Compound & Symmetry & System & Method & Remark & Result & experiment \\
\hline
Sc₂TiN₃ & Immm & - & BLYP & doubtful: it includes the strain energy of another functional's geometry & energy of mixing ΔE_mix (reference states: TiN and ScN, both in space group Fm-3m) 2.538 meV/atom & - \\
LaCu₂ & P6/mmm & - & LDA & - & in-plane ρλ product 9.195 10⁻¹⁶ Ω m²; (ρλ)_c 15.26 10⁻¹⁶ Ω m² & - \\
Ga₄GeS₄ & I-4 & - & DD-r²SCANH with spin-orbit coupling & - & computed energy gap 3.1 eV & - \\
ZrWSi & P4/nmm & - & PBE & - & volume per atom 17 A^3/atom & - \\
Rb₂NiCl₆ & I4/mmm & - & r²SCAN+rVV10 & - & heat of formation -1.4 eV/atom & - \\
CuMn2O4 & I41/amd & - & r²SCAN+U & - & crystal density 5.34 g/cm3; DOS(EF) 0.31 per eV per atom & CuMn2O4 (Fd-3m): density 5.01 g/cm³ \\
Cs₃InP₂ & C2/m & - & r²SCAN+rVV10 & - & volume per atom 44 A^3/atom & Cs3InP2 (P-1): volume 38.09 Å³/atom (diffraction) \\
α-P3N5 & C2/c & - & HSE06 & without LO-TO splitting & highest phonon wavenumber at q = 0 (without LO–TO splitting) 1423 cm-1 & - \\
AgPb2CdO6 & Cmmm & - & r2SCAN & - & magnetic moment per atom 0.0 μB per atom & - \\
SrMgO₂ & P4/mmm & - & GW (G0W0 from PBEsol) & - & computed energy gap 3.5 eV & - \\
Li₄Ni₃O₃F₄ & I4/mmm & - & r²SCAN+U & - & volume per atom 9 A^3/atom & - \\
HgZn2SSe2 & I-4m2 & - & PBEsol & - & crystal density 6.197 g/cm3; average nearest-neighbor distance ⟨dNN⟩ 2.433 Å; cell parameter a 4.016 Å; unit-cell parameter c 17.32 Å; mean distance d_avg of the 4 nearest atoms from the Hg site 2.632 Å & - \\
WGe2 & Pnma & - & r2SCAN & - & magnetic moment per atom 0.0 μB per atom & - \\
CaCO3 & P-62c & - & HSE06 & - & computed energy gap 6.3 eV & - \\
LiCuVF7 & P-1 & - & r²SCAN+U & - & magnetic moment per atom 0.0 μB per atom & - \\
TiTaGe2 & P4/mmm & - & MACE-MPA-0 (machine-learned potential) & - & lowest q = 0 optical phonon frequency ν_opt (minus sign if imaginary) 42.49 cm-1 & - \\
CaMg₂N₂ & P-3m1 & - & r2SCAN & - & orientationally averaged effective hole mass (harmonic average) 0.583 m_0 & - \\
Cs₃As & P6₃/mmc & - & r²SCAN+rVV10 & - & heat of formation -0.5 eV/atom & - \\
GaAl₂P₂As & P3m1 & lattice parameters set to InAl₂P₂As values & rSCAN & - & computed minimum direct energy gap 1.669 eV & - \\
hexagonal La₂O₂S & - & under biaxial strain of +1.6% in the (0001) plane & PBEsol & - & computed minimum direct energy gap 3.267 eV & - \\
breithauptite (NiSb) & - & - & WC & doubtful & mean Fermi speed 6.102 10⁵ m/s & - \\
BiSbTe₂ & P3m1 & under biaxial strain of +1.2% in the (0001) plane & SevenNet-l3i5+D3(BJ) (machine-learned potential) & - & energy relative to the unstrained structure 1.309 meV/atom; mean in-plane stress σ∥ (positive = tensile) 0.536 GPa & - \\
Na₃CoO₄ & Pmn2₁ & - & r²SCAN+U & - & heat of formation -1.3 eV/atom & - \\
PbGeS2 & P21 & - & r²SCAN+rVV10 & - & energy relative to the most stable decomposition products 37 meV/atom & - \\
InSe: monolayer InSe with 1 F and 2 O added, structure 0bca78 & - & - & r2SCAN & - & E_rel (start = 0) -5.87 eV & - \\
KCuTe₂ & P4/nmm & wavelength: 520, thickness: 10 & r2SCAN & - & minimum ħω_p over polarizations 0.18 eV; photon-energy span of the optically clear window above the lowest-lying plasmon mode 0.48 eV; optical reflectivity at a wavelength of 520 nm 41 %; plasmonic FOM (−Re ε/Im ε) at 520 nm 0.00; CIELAB lightness 76; CIELAB a* 11 & - \\
Ru₂VSb & Fm-3m & - & r2SCAN & - & crystal density 10.32 g/cm3; cohesive energy 5.17 eV/atom & - \\
PoSeS & Cm & - & r²SCAN+D4 & - & volume per atom 29 A^3/atom & - \\
LiCaN & Pnma & - & r²SCAN+rVV10 & - & heat of formation -0.8 eV/atom & formation enthalpy -217 kJ/mol, or -0.749 eV/atom (powder, high-temperature oxide melt drop solution calorimetry) \\
Hg2CuTi-type Mn₂CoSb & - & - & r2SCAN & - & largest site-resolved magnetic moment 3.60 μB; magnetisation μ0M 0.00 T; abs((N_↑ − N_↓)/(N_↑ + N_↓)) at EF 0.0 %; FM stabilisation energy against the most favourable competing order -85 meV per magnetic atom & saturation moment per atom 0.98 μB (polycrystal, 5 K, SQUID) \\
KBSi2O6 & P212121 & +3% uniaxial strain along [001], other dimensions held & r2SCAN & - & computed minimum direct energy gap 6.070 eV & - \\
Al & Fm-3m & +2% uniaxial strain along [001], other dimensions held & r2SCAN & - & in-plane ρλ product 5.458 10⁻¹⁶ Ω m²; (ρλ)_c 5.170 10⁻¹⁶ Ω m²; energy relative to the unstrained structure 3.091 meV/atom; applied uniaxial stress (σ > 0 for tension) 2.698 GPa & - \\